formula	symmetry	expt.	functional	remark	atomic volume [A^3/atom]
TiCoNiCu	Pmmm	-	EAM (force field)	doubtful: it relaxed to a cell whose proportions differ from the given one's by over 8%	12.6
orthorhombic GeNi6Sb	Pmm2	-	r2SCAN	-	11.8
α-carbon tetrafluoride	-	volume = 13.32 Å³/atom (diffraction)	rev-vdW-DF2	-	12.5
cubic PbS4Zn3	P-43m	-	HSE06	-	23.4